According to DFT-HSE06, monoclinic CeNp2Zr3N6 in C2/m has a theoretical band gap of 0.00 eV.
According to HSE06+D3, monoclinic C7H6N2 in P2_1 has a theoretical band gap of 4.36 eV.
At the r²SCAN+rVV10 level, triclinic B13As3 in P1 shows a theoretical band gap of 1.55 eV.
At the DFT-r2SCAN level, hexagonal Sc3Sn in P6_3/mmc shows a theoretical band gap of 0.00 eV.
According to DFT-r2SCAN, triclinic Sc3ZrMn8 in P1 has a theoretical band gap of 0.00 eV.
According to MS2, cubic RuAg in Pm-3m has a theoretical band gap of 0.00 eV.
At the DFT-HSE06 level, Rb2BaGeTe4 in I-42m shows a theoretical band gap of 1.49 eV.
According to DFT-HSE06, AgCuSb2Te2S2 in Pmn21 has a theoretical band gap of 1.52 eV.
According to DFT-r2SCAN, Li4Hg in I4/m has a theoretical band gap of 0.00 eV.
According to HSE06+D3, cubic MgIn2Se4 in Fd-3m has a theoretical band gap of 1.92 eV.
According to DFT (LDA), TiSe2 in R-3m (at 2 GPa) has a theoretical band gap of 0.00 eV. When TiSe2 (1T, normal (undistorted) phase, P-3m1) at ambient pressure is measured, the band gap is 0.08 eV (single crystal, ARPES).
According to DFT-PBEsol, In2Al2PAs3 in P3m1 has a theoretical band gap of 0.74 eV.
At the DFT-r2SCAN level, hexagonal Sr2PdGa3 in P6_3/mmc shows a theoretical band gap of 0.00 eV.
According to DFT-HSE06, BaMgAl in I4/mmm (+2% uniaxial strain along [110], other dimensions held) has a theoretical band gap of 0.00 eV.
According to DFT-HSE06, cubic ZnTe in F-43m has a theoretical band gap of 2.15 eV. When ZnTe (F-43m) is measured, the band gap is 2.25 eV (cubic, 300 K).
At the DFT-HSE06 level, orthorhombic FeScO2Br2 in Pmm2 shows a theoretical band gap of 2.80 eV.
According to DFT-HSE06, Li6ZnF8 in Fm-3m has a theoretical band gap of 8.68 eV.
According to HISS, Zr3Ti3CoSe2 in P-62m has a theoretical band gap of 0.00 eV.
At the DFT-PBEsol level, orthorhombic Mg3Sn5 in Pmmm (in the In3Sn5 lattice) shows a theoretical band gap of 0.00 eV.
According to DFT-HSE06, FeTa2S5 in Cmcm has a theoretical band gap of 0.00 eV.
According to DFT (LDA), orthorhombic Zr3NiO in Cmcm (biaxially strained by +1.5% in the (010) plane, cell otherwise fixed) has a theoretical band gap of 0.00 eV.
According to r²SCAN+SOC, orthorhombic Mg4SnTe5 in Immm has a theoretical band gap of 0.15 eV.
At the AM05 level, orthorhombic AlNbO4 in Cmmm shows a theoretical band gap of 1.41 eV.
According to DFT-r2SCAN, monoclinic AgP2HS6 in C2/c has a theoretical band gap of 2.07 eV.